Computed values

LuZrPSe (R3m), fixed ScZrPSe cell by rev-vdW-DF2 → density of states within about 0.2 eV of the Fermi level 0.283 states/eV per atom, mean Fermi velocity 3.503 10⁵ m/s
YNi5B2 (Immm) by r2SCAN → states at the Fermi level 0.49 per eV per atom
Sc2NiIr3Si4 (P-4m2) by r2SCAN → unscreened plasma energy of free electrons 3.87 eV, least unscreened plasma energy over polarisations 2.48 eV, lowest plasmon 20.45 eV, plasmonic quality −ε1/ε2 at 633 nm 0.40, sunlight absorbed by an opaque piece 41 %, daylight through a 10 nm film 35 %
KGaS2 (Pna2_1) by HSE06 → calculated band gap 3.9 eV
Pd3Au2B (Immm) by r2SCAN → permittivity at 633 nm (ε1) -5.5, permittivity at 633 nm (ε2) 14
Sr2BiSnO6 (P2_1/c) by r2SCAN → absorption of a small sphere in water (400 to 700 nm) 6.8 μm²/μm³, absorption of a small sphere in water (700 to 1350 nm) 2.0 μm²/μm³
VTaO4 (I-4m2), substitutional Ni on the vanadium site, 1 out of 5 by r2SCAN → substitution energy 3.2 eV
GdMnGe2O7 (Cmme) by r2SCAN+U → electron effective mass 11.00 m_e
Cu2HgIn2S5 (Cm), substitutional N on the S site, under growth conditions most conducive to the defect, on the 2a site at (0.29, 0, 0.53) by r2SCAN with HSE06 band edges → formation energy with Fermi level at valence band top (charge 0) 3.35 eV, formation energy with Fermi level at valence band top (charge -1) 3.38 eV
Ge2As2Te5 (P-3m1) by r2SCAN+rVV10 → percent change of axes for 1 percent of volume (a) 0.17, percent change of axes for 1 percent of volume (c) 0.66
Ba3AsClBr2 (P4/mmm) by r2SCAN → density 4.004 g/cm³, mean distance to the nearest neighbour 3.265 Å, lattice constant a 6.530 Å, lattice constant c 6.636 Å, mean distance from the Ba site to its 6 nearest neighbours 3.283 Å
Sc4S3O3 (C2) by LDA → hole mass (harmonic mean over directions) 0.635 m_e
In3Se (I4/mmm) by MS1 (remark: doubtful: it includes the strain energy of another functional's geometry) → energy relative to the Imm2 structure 102.7 meV/atom
PtOF2 (Pca21) by r2SCAN → powder d 17.6 pm/V, largest d with pump and harmonic polarised alike 31.7 pm/V, Miller ratio 0.177 pm/V
HfPt3S8 (P-3m1) by SCAN+rVV10 → formation energy -0.9 eV/atom
CsPt9CuSiAs2 (Pmma) by r2SCAN → density 13.80 g/cm³, energy above competing phases 17 meV/atom, cohesive energy 5.14 eV/atom, states at Fermi level 0.49 per eV per atom
La2Ni9Al16 (Immm) by r2SCAN → mean interband ε2 from 800 to 2500 nm 36
Ba3Pd4Sn2 (C2/m) by r2SCAN → elastic constant (C44) 21.2 GPa, elastic constant (C55) 16.3 GPa, elastic constant (C66) 13.8 GPa, elastic constant (C15) -6.6 GPa, elastic constant (C25) 3.0 GPa, elastic constant (C35) 8.7 GPa
NiRh2ZnC (P4/mmm) by r2SCAN → width of hyperbolic range 0.00 eV, mean interband ε2 from 800 to 2500 nm 44
K3Rh2O6 (R-3) by r2SCAN → electrons per atom (filled shells, K 3p) 5.9, band centre from the Fermi level (filled shells, K 3p) -12.81 eV, electrons per atom (filled shells, Rh 4d) 6.8, band centre from the Fermi level (filled shells, Rh 4d) -3.85 eV, electrons per atom (filled shells, O 2p) 4.9, band centre from the Fermi level (filled shells, O 2p) -3.08 eV
Zr2Ni3PtSi4 (P-4m2) by r2SCAN → formation energy -0.9 eV/atom
NaTbO2 (I41/amd), electrons by r2SCAN+SOC → highest power factor over relaxation time (300 K) 5.6 ×10¹⁰ W/(m K² s), highest power factor over relaxation time (600 K) 17 ×10¹⁰ W/(m K² s), highest power factor over relaxation time (900 K) 32 ×10¹⁰ W/(m K² s)
Pd8Si2As (C2/m) by r2SCAN → interband ε2 (0.5 eV) 51, interband ε2 (0.75 eV) 30, interband ε2 (1 eV) 26, interband ε2 (1.25 eV) 22, interband ε2 (1.5 eV) 20, interband ε2 (2 eV) 18
GeBi2Te4 (R-3m) by r2SCAN+rVV10 → calculated smallest direct gap 0.876 eV [measured: band gap = 0.2 eV]